| Compound | Symmetry | Method | Result | observed |
|---|---|---|---|---|
| SrMg2Pt | Cmcm, no. 63 | PBEsol | twice the first moment of the Eliashberg function α²F(ω) 84 meV²; electron-phonon-coupling-weighted log-average phonon energy 11.4 meV | - |
| Ga2AlPSb2 | I-4m2, no. 119 | PBEsol | minimum optical phonon frequency ω_min at the Γ point (imaginary modes negative) 53.01 1/cm; κl,avg (300 K) 16.42 W/m·K; in-plane (⊥ c) lattice thermal conductivity at 300 K 19.15 W/m·K; directionally averaged lattice thermal conductivity at 300 K without isotope scattering 16.76 W/m·K | - |
| barium titanate | R3m, no. 160 | r²SCAN | mean atomic volume 27 Å3/atom | BaTiO3 (Pm-3m): volume 13.61 Å³/atom (diffraction) |
| cubic scandium dodecaboride | - | PBE | calculated density 2.85 g cm⁻³; E_hull (compound itself excluded from the hull) -18 meV/atom; crystal binding energy relative to isolated atoms 6.30 eV/atom; Fermi-level density of states 0.08 per eV per atom | density 2.836 g/cm³ (cubic, X-ray density) |